Computed values

At the r²SCAN+rVV10 level, cubic HfAu2Zn (Fm-3m) shows a bulk modulus of 161 GPa.

At the DFT (PBEsol) level, tetragonal Cs2ICl (P4/mmm) shows a bulk modulus of 14 GPa.

At the DFT (PBE) level, tetragonal AlBN2 (P-4m2) shows a bulk modulus of 258 GPa.

At the PET-OMat-S (machine-learned potential) level, tetragonal Ga2AlPN2 (I-4m2) shows a bulk modulus of 128 GPa.

According to DFT (r2SCAN), TiAl3-type Pd3In has a bulk modulus of 161 GPa.

At the MACE-MPA-0 (machine-learned potential) level, trigonal GaBPSb (P3m1) shows a bulk modulus of 76 GPa.

At the r²SCAN+rVV10 level, Na2Mg(CO3)2 (R-3) shows a bulk modulus of 81 GPa. Experiment gives it a bulk modulus of 68.6 GPa (single crystal, synchrotron single-crystal XRD in a diamond-anvil cell).

According to PET-OMAD-S (machine-learned potential), Rh3Ni (P-6m2) has a bulk modulus of 273 GPa.

At the DFT (PBEsol) level, trigonal Hf2ZrCN2 (P-3m1) shows a bulk modulus of 267 GPa.

At the DFT (r2SCAN) level, Os (P63/mmc) shows a bulk modulus of 431 GPa. In the lab, Os (P63/mmc) shows a bulk modulus of 395 GPa (quasi-hydrostatic, helium pressure medium, high-pressure compression).

According to DFT (PBEsol), antiperovskite Sc3InC has a bulk modulus of 105 GPa.

At the SevenNet-0 (machine-learned potential) level, monoclinic Nb4P4Se3S (C2) shows a bulk modulus of 114 GPa.

According to PET-OMAD-S (machine-learned potential), trigonal ScCuS2 (P3m1) has a bulk modulus of 92 GPa.

According to DFT (PBEsol), InAl3P4 (I-42m) has a bulk modulus of 82 GPa.

According to DFT (r2SCAN), hexagonal Nb4ReN3H2 (P-6m2) has a bulk modulus of 310 GPa.

At the PET-OMat-S (machine-learned potential) level, hexagonal CuCo2Ni (P-6m2) shows a bulk modulus of 186 GPa.

According to DFT (r2SCAN), hexagonal MgRh3SiB (P-62m) has a bulk modulus of 213 GPa.

At the r²SCAN+rVV10 level, KTi2VO6 (P-1) shows a bulk modulus of 74 GPa.

At the DFT (r2SCAN) level, tetragonal Li2Cd2Se3 (P42/nmc) shows a bulk modulus of 43 GPa.

According to DFT (PBEsol), MgZnO2 (R3m) (+0.75% biaxial strain in the (0001) plane) has a bulk modulus of 127 GPa.

At the DFT (r2SCAN) level, hexagonal MgTiO2 (P63/mmc) shows a bulk modulus of 209 GPa.

At the SevenNet-l3i5 (machine-learned potential) level, hexagonal TaNb2CN2 (P-6m2) shows a bulk modulus of 326 GPa.

According to DFT (PBEsol), orthorhombic K2AuP (Cmcm) has a bulk modulus of 25 GPa.

According to DFT (r2SCAN), NiAs-type PtBi (P63/mmc) has a bulk modulus of 119 GPa.